DFT results

Eu3Fe5O12 [No. 230]
functional: PBE0
G_iso: 77.5 GPa
isotropic Young's modulus: 200 GPa
ν (polycrystalline): 0.292
stiffness matrix element C11: 268 GPa
stiffness matrix element C12: 107 GPa
stiffness matrix element C13: 107 GPa
experiment: shear modulus = 74.5 GPa (garnet, 298 K, Hill average of single-crystal stiffnesses), Young's modulus = 192.6 GPa (garnet, 298 K, Hill average of single-crystal stiffnesses), Poisson's ratio = 0.293 (garnet, 298 K, Hill average of single-crystal stiffnesses), C11 = 251 GPa (ultrasonic velocities), C12 = 107 GPa (garnet)

Na3CrGe12Te16 [No. 160], (02-21) surface plane
functional: r²SCAN
surface energy σ: 0.24 J/m²

SnSiGe2 [P3m1], neutral Ge vacancy (next to 1 Si and 3 Sn), 32-atom cell
functional: GGA-PBEsol
electronic DOS in a window of about ±0.4 eV centered on the Fermi energy: 0.237 states/eV per atom

BaSn(PO4)2 [No. 147], at a temperature of 600 K
functional: r²SCAN
cutoff frequency for 50% of the phonon heat transport in 100 nm grains: 68 cm-1
cutoff frequency for 90% of the phonon heat transport in 100 nm grains: 375 cm-1

InGa3Al3As7 [No. 160]
functional: RS-DDH+SOC
calculated smallest direct gap: 0.911 eV

CuAlI4 [No. 82]
functional: HSE
volume per atom: 40.3 A^3/atom

V12IrGe3 [No. 47]
functional: r²SCAN
volume per atom: 13.3 A^3/atom

BiTaSe4 [I41/a]
functional: MACE-MPA-0 (machine-learned potential)
remark: without LO-TO splitting
highest phonon wavenumber at q = 0 (without LO–TO splitting): 220 cm-1

Sr2ZrGeO6 [No. 87]
functional: PBE0
volume per atom: 12.3 A^3/atom

CaV2O2F8 [No. 12], conduction electrons
functional: HSE06 + SOC
remark: The electrons are so heavy that they may hop rather than move in bands, which the calculation assumes
maximum power factor divided by relaxation time at 300 K: 7.1 ×10¹⁰ W/(m K² s)
maximum power factor divided by relaxation time at 600 K: 5.7 ×10¹⁰ W/(m K² s)
maximum power factor divided by relaxation time at 900 K: 4.2 ×10¹⁰ W/(m K² s)

Ni3Zn2Al [P4/mmm]
functional: r²SCAN
bare Drude plasma energy: 6.01 eV
unscreened plasma energy (minimum over polarisation directions): 5.20 eV
lowest plasmon excitation energy: 15.91 eV
−ε_1/ε_2 at 633 nm: 0.56
α_s (opaque sample): 37 %
visible transmittance T_vis at a film thickness of 10 nm: 39 %

PdSe [P42/mbc], Ho on Pd's site, site 8g at 0.11 0.61 0.25, in the growth that favours it most
functional: r2SCAN with HSE06 band edges
remark: further charges may be stable
energy of defect formation with the Fermi level at the gap centre: 0.65 eV

alpha-GeS
functional: r2SCAN+D4
B_0: 30 GPa
experiment: bulk modulus = 40.7 GPa (alpha-SnS type)

U3Pt3Sn4 [I-43d]
functional: r²SCAN
average QTAIM charge of U: 1.57 e
average QTAIM charge of Pt: -1.59 e
average QTAIM charge of Sn: 0.01 e

AgTiPS5 [No. 2]
functional: r2SCAN+rVV10
elastic stiffness C44: 8.6 GPa
elastic stiffness C55: 12.2 GPa
elastic stiffness C66: 6.1 GPa
elastic stiffness C14: 1.9 GPa
elastic stiffness C15: 0.5 GPa
elastic stiffness C16: 0.2 GPa

LiCe2ScS5 [No. 36]
functional: r²SCAN
minimum Li–S interatomic distance: 2.29 Å
minimum Sc–S interatomic distance: 2.47 Å
minimum Ce–S interatomic distance: 2.87 Å

NbRuBi [No. 216]
functional: DFT-LDA
remark: without LO-TO splitting
highest phonon wavenumber at q = 0 (without LO–TO splitting): 217 cm-1

CsCuO2 [No. 63], at a temperature of 300 K
functional: r²SCAN
median mean free path of heat carriers: 8.0 nm
median group velocity v_g of the heat carriers: 4.2 km s⁻¹
median heat-carrier lifetime: 1.7 ps

Ti5Rh4In [No. 123]
functional: r²SCAN
remark: metallic, and in good metals electrons carry most of the heat
B/G: 2.54
longitudinal sound velocity v_L: 5.48 km s⁻¹
transverse speed of sound: 2.78 km s⁻¹
mean sound speed: 3.12 km s⁻¹
Debye temperature (Θ_D): 371 K
glass limit of κ_lat: 0.98 W m-1 K-1

Lu2TiO5 [No. 62], (001) surface plane, O-terminated, with Lu beneath, from the bulk band edges
functional: r²SCAN
valence band maximum below the vacuum level: 6.23 eV

HfCrAs [P-62m]
functional: r²SCAN
N(E_F) with SOC: 0.60 per eV per atom

Ta3AlB8 [No. 191]
functional: r²SCAN
Wulff-averaged surface energy: 1.60 J/m²
relative area of the most exposed facet family in the Wulff construction: 58 %
flatness of the equilibrium crystal shape: 1.078
elongation of the crystal's equilibrium form: 1
sphericity of the Wulff shape: 0.91
formation energy of a 5 nm nanoparticle: -0.376 eV/atom

Sc3Ru2Ga [P4/mmm]
functional: GGA-PBEsol
volume per atom: 16.7 A^3/atom

Zr4C3N [No. 65]
functional: TM
formation energy per atom: -1.25 eV/atom